Calculated properties

CuF4Zn [C2/c] by DFT-r2SCAN → isochoric specific heat at 298 K 0.622 J/(g K)
AsRhS [P213] by DFT-PBEsol → Poisson's ratio (Hill average) 0.249, longitudinal speed of sound in a polycrystal 6.411 km/s, transverse speed of sound in a polycrystal 3.704 km/s, elastic Debye temperature 486.7 K
NiAs-type MgSe [P63/mmc], +1.5% (0001) biaxial strain by DFT-PBEsol → volume 20.8 Å³ per atom
Ce3LiNa4Se8 [R-3m] by r²SCAN+rVV10 → log moment slope with log volume 0.52, hydrostatic bulk modulus 37.5 GPa
C16H18ClN3O [P-1] by r²SCAN+rVV10 shifted to the HSE06 gap → refractive index at 589 nm (at 44° from b) 1.56, refractive index at 589 nm (at 35° from a) 1.92, refractive index at 589 nm (at 15° from c) 2.17
In18.9Ga11.5Zn8.2Zr2.5O58.8 glass by r²SCAN+rVV10 (remark: a learned potential made the glass; this method failed its lab check; its conductivities tend to be low) → Allen-Feldman thermal conductivity (600 K) 0.896 W/(m K)
InCu2Ga [P4/mmm] by HISS → calculated band gap 0.00 eV
ordered Ga0.25Al0.75N [Cm], Mg_{Ga} by DFT-HSE06 (remark: further charges may be stable) → transition level above valence band (0/-1) 0.61 eV, transition level below conduction band (0/-1) 4.28 eV
B4NiV4 [C2/m], (001) surface, non-spin-polarized by DFT-r2SCAN → work function 4.45 eV
BiGa [Cmcm] by r²SCAN+rVV10 → states at the Fermi level 0.45 per eV per atom
GeTi2 [I4/mcm] by DFT-r2SCAN (remark: without LO-TO splitting) → top optical phonon 343 cm⁻¹
HfPd6Sc5 [Immm] by DFT-r2SCAN → interband ε2 (3 eV) 4.4, interband ε2 (5 eV) 14
CaGe2O5 [Pbam], O vacancy, site 4f at 0 0.5 0.29 by r²SCAN with HSE06 band edges (remark: further charges may be stable) → transition level above valence band (+2/0) 3.58 eV, transition level below conduction band (+2/0) 1.30 eV
PTeU [I4/mmm] by DFT-r2SCAN → density 8.99 g/cm³
wurtzite AlAs, uniaxially strained by -1% along [0001] by PBEsol+D3 → calculated band gap 1.73 eV [observed: unstrained AlAs (F-43m): band gap = 2.15 eV (300 K)]
Sr2LaGaO5 [Fmmm], Mg on La's site by DFT-HSE06 → transition level above valence band (+1/-1) 0.92 eV, transition level below conduction band (+1/-1) 4.07 eV
HgPoSn [P4/nmm] by r²SCAN+rVV10 → absorption of a small sphere in water (400 to 700 nm) 9.9 μm²/μm³, absorption of a small sphere in water (700 to 1350 nm) 1.8 μm²/μm³
CoTaTe2 [P21/c] by r²SCAN+rVV10 → resistivity times mean free path along worst axis 222 ×10⁻¹⁶ Ω m²
CaMg2Au4 [I4/mmm] by PBEsol+SOC → plasma energy 5.1 eV, root mean square Fermi speed 0.78 ×10⁶ m/s, coupling weighted logarithmic mean phonon energy 9.8 meV, coupling weighted root mean square phonon energy 15 meV, lambda times mean square phonon energy 52 meV², phonon energy below which half of lambda lies 8.3 meV
Cu4Pd5Ti [P4/mmm] by DFT-r2SCAN → plasma frequency 3.53 eV, rms Fermi velocity 4.09 ×10⁵ m/s, resistivity times mean free path 17.2 ×10⁻¹⁶ Ω m², lowest plasma frequency 3.45 eV, highest plasma frequency 3.57 eV, resistivity times mean free path along best axis 15.8 ×10⁻¹⁶ Ω m²
B4Pu [P4/mbm] by DFT-r2SCAN → volume 10.2 Å³ per atom [observed: volume = 10.12 Å³/atom (diffraction)]
CrB-type SiY [Cmcm], (010) surface by DFT-r2SCAN → surface energy 1.09 J/m²
CoCuPdSn [P3m1], Ni_{Co}, 1 of 9 replaced by DFT-PBEsol → substitution energy -0.68 eV
Al2VZn [P4/mmm] by DFT-r2SCAN → permittivity at 633 nm (ε1) 3.2, permittivity at 633 nm (ε2) 21